DFT results

r²SCAN+rVV10 run on KAuCl4 [P21/c] finished: formation enthalpy = -1.17 eV atom⁻¹; vs experimental value: formation enthalpy = -609 kJ/mol (isoperibol solution calorimetry)
revPBE run on monoclinic NiP2 [C2/c] finished: formation enthalpy = -0.35 eV atom⁻¹; vs experimental value: formation enthalpy = -30.9 kcal/mol (298 K)
PET-OMat-S (machine-learned potential) run on tetragonal LaAu₂Cd₂ [I4/mmm] finished: formation enthalpy = -0.57 eV atom⁻¹
r²SCAN run on rhombohedral Y₂Ni₆B [R3̄m] finished: formation enthalpy = -0.35 eV atom⁻¹
r²SCAN+rVV10 run on CsZnIn2Cl5 [I4/mcm] finished: formation enthalpy = -1.48 eV atom⁻¹
BLYP run on hexagonal LiIO₃ finished: formation enthalpy = -0.91 eV atom⁻¹; vs experimental value: formation enthalpy = -1.0434 eV/atom (298 K)
r²SCAN run on tetragonal SrRhNiBi₂ [P4/nmm] finished: formation enthalpy = -0.41 eV atom⁻¹
r²SCAN run on tetragonal Re₈CuAl₅ [P4mm] finished: formation enthalpy = -0.27 eV atom⁻¹
r²SCAN run on tetragonal YMg₂Ag₂ [I4/mmm] finished: formation enthalpy = -0.20 eV atom⁻¹
r²SCAN run on tetragonal SrMg₂AuSn [I4mm] finished: formation enthalpy = -0.60 eV atom⁻¹
r²SCAN+U run on monoclinic CsVP₂O₇ [P2₁/c] finished: formation enthalpy = -2.60 eV atom⁻¹
r²SCAN+rVV10 run on triclinic C₈H₁₄O₄ [P1] finished: formation enthalpy = -0.46 eV atom⁻¹
r²SCAN run on orthorhombic Pd₂In [Pnma] finished: formation enthalpy = -0.57 eV atom⁻¹; vs experimental value: formation enthalpy = -181.2 kJ/mol (powder, 320 K, liquid-tin solution calorimetry)
r²SCAN run on orthorhombic Ni₇Cu₅ [Pmm2] finished: formation enthalpy = 0.04 eV atom⁻¹
r²SCAN run on orthorhombic Pt₆Ni₅Si [Cmmm] finished: formation enthalpy = -0.24 eV atom⁻¹
r²SCAN+U run on trigonal RaMn₂F₆ [P3̄1m] finished: formation enthalpy = -3.32 eV atom⁻¹
r²SCAN run on rhombohedral Zr₃Ni₈Al [R3m] finished: formation enthalpy = -0.45 eV atom⁻¹
r²SCAN+U run on alpha-FeSO4 [Cmcm] finished: formation enthalpy = -1.64 eV atom⁻¹; vs experimental value: formation enthalpy = -928.85 kJ/mol (298 K)
r²SCAN+rVV10 run on Cs3Ag2CaCl9 [P-3m1] finished: formation enthalpy = -1.80 eV atom⁻¹
AM05 run on cubic LaYCuZn [F4̄3m] finished: formation enthalpy = -0.13 eV atom⁻¹
GGA-PBEsol run on monoclinic Ru₇Ga₃ [C2/m] finished: formation enthalpy = 0.00 eV atom⁻¹
SOGGA run on orthorhombic Hg₃ZnSe₂Te₂ [Pmm2] finished: formation enthalpy = -0.21 eV atom⁻¹
r²SCAN run on Rh4PtAl5 [P4/mmm] finished: formation enthalpy = -1.12 eV atom⁻¹
r²SCAN+rVV10 run on K3Ce3HgSe8 [C2/m] finished: formation enthalpy = -1.58 eV atom⁻¹